Computed values

- Ba₂TiSe₄ in I4/mmm: r2SCAN+rVV10 minimum titanium–selenium bond distance d_min 2.48 Å, minimum barium–selenium bond distance d_min 3.21 Å
- LiLaTiO₄ in P4/nmm: r²SCAN r2SCAN band gap without spin-orbit coupling 2.84 eV
- Au₆Zn₅Ga in Cmmm: r²SCAN lightness in the CIE L*a*b* color space 87, colour parameter a* 1, colour coordinate b* 1, CIELAB chroma C* 2
- V₂CSi in Pmn2₁, in the Mo₂CSi lattice: r²SCAN electron-phonon coupling constant λ 0.364, electron mean free path λ (300 K) 3.584 nm
- Y2GeTe4 in C2/m: r2SCAN and r2SCAN+rVV10 maximum polar-mode LO frequency ω_LO 199 cm⁻¹
- TlInSe2 in R3m: r²SCAN cell volume per atom 27 Å³/atom; vs observed: TlInSe2 (I4/mcm): volume 27.90 Å³/atom (diffraction)
- RbAlTe₂ in I4/mcm: B3PW91 calculated minimum direct energy gap 3.157 eV
- Ba₂Ca₃Pt₂ in C2/m: r²SCAN lightness in the CIE L*a*b* color space 79, colour parameter a* -4, colour coordinate b* 24, CIELAB chroma C* 24
- LaIrGe in P63/mmc: r²SCAN intensity reflection coefficient at 450 nm 51 %, intensity reflection coefficient at 550 nm 46 %, intensity reflection coefficient at 633 nm 49 %, intensity reflection coefficient at 650 nm 49 %
- V₄C₃Si in P6₃/mmc, Ta substitutional on vanadium (Ta_{V}) (6-fold site), 4.17% Ta-doped: r²SCAN D(E) averaged from about 0.4 eV below to about 0.4 eV above E_F 0.604 states/eV per atom
- Ca₄RhAg₃ in R-3m: r²SCAN minimum calcium–rhodium bond distance d_min 2.97 Å, minimum calcium–silver bond distance d_min 3.04 Å
- cesium hexachloroantimonate in R-3: r2SCAN+D3(BJ)-ATM static ε_r 5
- MnCo4Al5 in P4/mmm, neutral Mn vacancy, Mn-rich: r²SCAN change in net magnetic moment 1.8 μB
- BaAgGa₂Sn in Imm2: r²SCAN intensity reflection coefficient at 450 nm 54 %, intensity reflection coefficient at 550 nm 52 %, intensity reflection coefficient at 633 nm 55 %, intensity reflection coefficient at 650 nm 56 %
- Mg₃Ni₂PdIn₃ in P-62m: r²SCAN bare Drude plasma energy 4.86 eV, minimum unscreened plasma energy over polarizations 4.53 eV, energy of the lowest plasmon mode 12.08 eV, plasmonic figure of merit −ε′/ε″ at 633 nm 0.16, solar absorptance of an opaque sample 35 %, VLT (10 nm film) 23 %
- C₂H₁₃B₁₁KNO in C2/m: r2SCAN+rVV10 hole effective mass at 12° from the a axis 15 m_e, m_h* along b 20 m_e
- BaSrAuGe₃ in Fmmm: r²SCAN ε′(633 nm) 7.0, imaginary permittivity ε″ at 633 nm 20
- La₂Rh₅C₃ in P4/mbm: r²SCAN ΔE_f -0.4 eV/atom
- V₄Fe₅Ge in P4/mmm: PET-OMat-S (machine-learned potential) stiffness matrix element C44 76.20 GPa, isotropic Poisson ratio (VRH) 0.364, polycrystalline longitudinal sound velocity 5.796 km s⁻¹, transverse acoustic velocity v_T in polycrystalline form 2.678 km s⁻¹, θ_D from the mean sound velocity 393.4 K
- scandium oxysulfide in P6₃/mmc, (10-10) facet, outermost layer a half layer of S, subsurface ScO: r²SCAN vertical relaxation of surface sulfur (negative towards the centre of the slab) 0.04 Å
- Cu5AgAu4 in P4/mmm: r²SCAN ε′(633 nm) -9.8, imaginary permittivity ε″ at 633 nm 6.7
- Ba2Si3O8 in P21, Al on Si's site, site 2a at 0.47 0.53 0.81: HSE06 0–0 transition energy for electron capture starting from charge state 0 5.09 eV, reorganisation energy λ for electron capture by a centre of charge 0 1.56 eV, mean phonon energy of the q → q − 1 electron-capture transition with q = 0 61 meV, lower bound on the HR factor for electron capture at charge 0 25.6, configuration-coordinate crossing-point barrier for electron capture by the 0 charge state 1.99 eV, vertical emission energy for radiative electron capture by the 0 state 3.53 eV
- C₁₂H₁₆I₃KMnO₁₅ in P1: r2SCAN+U+rVV10 modulus of the Mn atomic spin moment with SO coupling 4.28 μB, total spin moment (SOC included) 5.00 μB per formula unit
- Mn4Ni5 in I4/mmm, +3% biaxial strain in the (001) plane: PBEsol (remark: not the ground state) cell volume per atom 11 Å³/atom
- Te₂SeO₇ in Pmn2₁, orbitals: O Se Te: r2SCAN+D3 E_exfol 41.2 meV Å⁻², O s-orbital character of the VBM in the freestanding monolayer 0.00 %, O p-orbital character of the VBM in the freestanding monolayer 71 %, Se s-orbital character of the VBM in the freestanding monolayer 0.00 %, Se p-orbital character of the VBM in the freestanding monolayer 0.00 %, Te s-orbital character of the VBM in the freestanding monolayer 13 %
- W₂IrPt in I4/mmm: r²SCAN ab-plane electron-phonon resistivity at 300 K 13.74 μΩ·cm, c-axis electron-phonon resistivity at 300 K 26.42 μΩ·cm, electron-phonon coupling constant λ 0.814, electron mean free path λ (300 K) 7.743 nm
- Ca₃LaMn₄O₁₂ in Pm: r2SCAN+U elastic constant C44 112 GPa, elastic constant C55 71.5 GPa, elastic constant C66 105 GPa, elastic constant C15 3.1 GPa, elastic constant C25 -2.2 GPa, elastic constant C35 5.6 GPa
- YAu₂ in I4/mmm: r²SCAN cell volume per atom 21 Å³/atom
- Na₂TiSnCl₈ in P2/m: r2SCAN+rVV10 shifted to the HSE06 gap n (E ∥ b, λ = 589 nm) 0.33, refractive index at 589 nm for light polarized at 38° to a 1.99, refractive index (589 nm, 39° from c) 2.12
- sodium erbium fluoride in I4₁/amd: PBE0 cell volume per atom 13 Å³/atom
- ZrPt₆Cu₅ in Cmmm: r²SCAN 4d-projected electron count per Zr site in the occupied bands 3.0, centroid of the occupied Zr 4d PDOS (E_F = 0) -3.67 eV, 5d-projected electron count per Pt site in the occupied bands 9.1, centroid of the occupied Pt 5d PDOS (E_F = 0) -3.33 eV, 3d-projected electron count per Cu site in the occupied bands 9.7, centroid of the occupied Cu 3d PDOS (E_F = 0) -2.47 eV
- osbornite (titanium nitride): revPBE cell volume per atom 10 Å³/atom; vs observed: volume 9.51 Å³/atom (diffraction)